According to DFT (r2SCAN), TiMoSi (P3m1) has an energy of formation of -0.05 eV per atom. According to SCAN, rock salt yttrium monosulfide has a density of states within about 0.4 eV of the Fermi level of 0.419 states/eV per atom. At the DFT-PBEsol level, AlCu (P-6m2, #187) shows an energy of formation of -0.13 eV per atom. When AlCu (C2/m) is measured, the formation enthalpy is -9.8 kcal/mol (298 K). According to DFT-PBEsol, a (10-10) slab of MgO6Zn5 (P31m, #157) (film thickness 9.7 Å) has a surface ionization energy of 6.30 eV. At the DFT-PBEsol level, hcp cadmium metal ((10-10) plane strained biaxially by +0.75%) (remark: doubtful) shows a density of states within about 0.2 eV of the Fermi level of 0.230 states/eV per atom and an energy relative to the unstrained cell of 0.902 meV/atom. At the r2SCAN+rVV10 level, IO6Sb (P312, #149) shows a density of 5.01 g/cm³, an energy above competing phases of 109 meV/atom and a cohesive energy of 3.35 eV/atom. According to DFT (r2SCAN), F3Li2Rb (Pnma, #62) has an energy of formation of -3.06 eV per atom. According to DFT (r2SCAN), Se4TaTiTl (P3m1, #156) has a computed band gap of 0.00 eV. According to DFT (r2SCAN), Sm4Mn3Sb2O6 (I4/mmm) has a density of 7.18 g/cm³, an energy above competing phases of 65 meV/atom and a states at Fermi level of 0.21 per eV per atom. At the DFT-PBE level, Cs4EuSi2Te6 (P1, #1) shows a net moment of 0.54 μB per atom. At the DFT (r2SCAN) level, NaPRu (P4/nmm, #129) shows a density of 4.87 g/cm³, an energy above competing phases of -94 meV/atom, a cohesive energy of 4.27 eV/atom and a states at Fermi level of 0.21 per eV per atom. According to VASP (PBEsol with hybrid band edges), beryllium-doped GaP with a dopant concentration of 10^17.9 cm⁻³, annealed at 375 °C after growth at 725 °C, an anion share of 0 and a hydrogen partial pressure of 10^−1.5 bar has a log10 of the holes per cm³ of 17.81, a log10 of the compensating charge per cm³ of 16.02 and a supersaturation of -0.212 eV. At the hybrid DFT (HSE06) level, NdRb2ScSe4 (R3m, #160) (remark: 4f levels left out) shows a computed least direct gap of 3.02 eV. At the PBEsol+D3(BJ) level, InAl2PAs2 (I-4m2) (+1.5% biaxial strain in the (001) plane) shows a hole mass (harmonic mean over directions) of 0.215 m_e, an energy relative to the unstrained cell of 3.108 meV/atom and a mean in-plane stress, positive in tension of 1.425 GPa. According to PET-MAD-S 1.6 (machine-learned potential), HfN3NbV (I4mm, #107) (remark: without LO-TO splitting) has a top optical phonon of 641 cm⁻¹. At the r2SCAN+D3(BJ) level, a sheet of hexagonal GaTe (P63/mmc) (1 layer) shows a cleavage energy of 0.25 J/m². According to r2SCAN+D3, xenon dichloride (I4/mmm, #139) has a density of 2.58 g/cm³ and an energy above competing phases of 46 meV/atom. At the r2SCAN+rVV10 level, BiRbS4Si (P21/c, #14) shows a volume of 26.2 Å³ per atom. In experiments on BiRbS4Si (P21/c), the volume is 26.63 Å³/atom (153 K, diffraction). According to DFT (r2SCAN), a neutral vacancy on the carbon sublattice (V(C)) (next to 6 Ta) in C3NbTa2 (P-3m1, #164) (24-atom supercell) has a density of states within about 0.4 eV of the Fermi level of 0.352 states/eV per atom. At the DFT-PBEsol level, Ca4LaN3 (R-3m, #166) shows a resistivity at 300 K of a square wire 8 nm wide of 32.0 μΩ cm. According to MS2, BiNiSc (F-43m, #216) (lattice fixed to that of YNiBi) has a largest spin moment on one atom of 0.000 μB. According to DFT (r2SCAN), NaCo3CrS5 (R3m) has a volume of 17.9 Å³ per atom. According to DFT (r2SCAN), AsBaCd (C2/m, #12) has an energy of formation of -0.94 eV per atom. At the PBE+D3(BJ) level, a 2D sheet of BiSSbTe2 (R3m, #160) (2 ML) shows a cleavage energy of 0.55 J/m².